Simulation summary

## NbSCl$_3$ (space group Cm, monoclinic)
r²SCAN+D4 results
computed VBM–CBM gap: 1.62 eV

## sulvanite-type Cu3TaS4 (space group P-43m)
DD-r²SCANH with spin-orbit coupling results
computed VBM–CBM gap: 3.23 eV
measured: band gap 2.83 eV (powder, optical spectroscopy)

## Li$_3$(NH$_2$)$_2$Br (space group Immm, orthorhombic)
HSE06+D3 results
computed VBM–CBM gap: 4.67 eV

## Ba$_2$CeTa$_2$N$_6$ (space group I4/mmm, tetragonal)
HSE06 hybrid DFT results
computed VBM–CBM gap: 1.80 eV

## BiGaSe$_2$ (space group R-3m, rhombohedral)
r²SCAN+rVV10 results
computed VBM–CBM gap: 0.00 eV

## Ga2PAs (space group I-42d), on the lattice of In2PAs
DFT (PBEsol) results
computed VBM–CBM gap: 0.00 eV
measured: unstrained Ga2PAs (alloy, F-43m): band gap 2.0 eV (300 K)

## TaNbMo (space group P3m1, trigonal)
r2SCAN meta-GGA results
computed VBM–CBM gap: 0.00 eV

## BaLaO(BO3) (space group P-6m2)
r2SCAN meta-GGA results
computed VBM–CBM gap: 3.53 eV

## w-BN (space group P63mc), at 8 GPa
GFN1-xTB (tight binding) results
computed VBM–CBM gap: 9.82 eV
measured: BN (phase not stated) at ambient pressure: band gap 6.4 eV (300 K, indirect)

## monoclinic Nb$_6$C$_5$
r2SCAN meta-GGA results
computed VBM–CBM gap: 0.00 eV
measured: Nb6C5 (phase not stated): band gap 0 eV (a metal, no gap)

## LaGaI (space group P-3m1, trigonal)
r²SCAN+rVV10 results
computed VBM–CBM gap: 0.00 eV

## silver antimony disulfide (space group Fd-3m, cubic)
an optimally tuned hybrid with spin-orbit coupling results
computed VBM–CBM gap: 0.70 eV
measured: AgSbS2 (phase not stated): band gap 1.73 eV

## RbDy$_2$CuSe$_4$ (space group Cmcm, orthorhombic)
HSE06 hybrid DFT results
remark: 4f levels left out
computed VBM–CBM gap: 1.73 eV

## tetragonal double perovskite barium holmium tantalate
GW (G₀W₀@r²SCAN) results
remark: 4f levels left out
computed VBM–CBM gap: 5.59 eV

## Na2PdP2 (space group P21/c)
HSE06 hybrid DFT results
computed VBM–CBM gap: 0.60 eV

## Na2CuP (space group Cmcm)
HSE06 hybrid DFT results
computed VBM–CBM gap: 1.31 eV